Calculated properties

compound, space group, case, functional, remark, result, lab value
D019 Ti3Sn, "P6_3/mmc, #194", +1% biaxial strain in the (0001) plane, r²SCAN, -, strain component in the direction normal to (0001) -0.626 %, -
H-LaBO3, "P2_1/m, #11", -, r²SCAN, -, hydrostatic pressure coefficient of the energy gap 44.3 meV/GPa; calculated volume deformation potential of the band gap aV -4.38 eV; calculated hydrostatic deformation potential of the lowest direct gap (dE/d ln V) -5.07 eV; bulk modulus of elasticity 99.0 GPa, -
Sm8CoGa3, P63mc, -, r²SCAN, -, V/N 26.5 Å3/atom, -
SnSe2, "Fd-3m, #227", -, SevenNet-l3i5 (machine-learned potential), -, formation enthalpy -0.34 eV per atom, "SnSe2 (P-3m1): formation enthalpy -120 kJ/mol, or -0.43 eV/atom (298 K, thermochemical tables)"
amorphous Ga62Al38 oxide, -, -, r2SCAN+rVV10, a learned potential made the glass, material density 4.522 g/cm³; Young's modulus of elasticity 136.798 GPa; ⟨CN_cation⟩ 4.612; average bond length 1.863 Å; ΔEf -2.462 eV per atom, -
Cm2SeS, "R-3m, #166", -, r²SCAN, -, DFT+SOC formation energy -2.001 eV per atom; Fermi-level density of states g(EF) in the presence of SOC 0.40 per eV per atom, -
C5H4O2N2, "P2_1, #4", -, r2SCAN+rVV10, -, average Bader volume per C atom 8.0 Å³; average Bader volume per H atom 4.5 Å³; average Bader volume per O atom 16.7 Å³; average Bader volume per N atom 15.0 Å³, -
LiU3O8, "Amm2, #38", at 300 K, r2SCAN+U, -, 100 × F_cubic/F_harmonic at classical thermal displacements 14; 4ph percentage of the scattering rate of heat-carrying modes 7; Wigner coherence term as a percentage of total κL 7, -
CaAg2Al5, Immm, -, r²SCAN, -, minimum Ag–Al interatomic distance 2.56 Å; minimum Ca–Ag interatomic distance 3.17 Å, -
Ba2Pd6BAs, "R-3m, #166", -, r²SCAN, -, DOS(EF) 0.46 per eV per atom, -
ordered Ga0.25Al0.75N, "Cm, #8", "point defect C(N), site 2a at 0.44 0 0.76, in the growth that favours it most", r2SCAN with HSE06 band edges, -, defect formation energy of the +3 charge state for EF at the valence band edge 2.34 eV; defect formation energy of the 0 charge state for EF at the valence band edge 3.26 eV; defect formation energy of the -1 charge state for EF at the valence band edge 4.93 eV, -
Ga2P3O9F3, "P6_3/m, #176", electron transport, r2SCAN + SOC, -, thermopower at 900 K for a doping level of 1e+18 cm⁻³ -561 uV/K; thermopower at 900 K for a doping level of 1e+19 cm⁻³ -364 uV/K; thermopower at 900 K for a doping level of 1e+20 cm⁻³ -178 uV/K, -
Na2CuAs, "Cmcm, #63", (100) facet, r2SCAN+rVV10, -, valence band maximum below the vacuum level 2.40 eV, -
BaIn2O4, "P2_1/m, #11", -, r²SCAN, -, C46 0.4 GPa, -
Zr2N, "P-3m1, #164", -, r²SCAN, -, D_calc 6.65 g/cm³; formation energy with respect to competing phases 38 meV atom⁻¹; E_coh 6.73 eV per atom; electronic density of states at the Fermi level N(EF) 0.63 per eV per atom, -
Y3AlO6, "Cmc2_1, #36", self-trapped hole (STH), r²SCAN, -, self-trapping energy EST 0.62 eV; Et − Ev 1.96 eV; lattice distortion energy 1.34 eV; hopping barrier 0.03 eV, -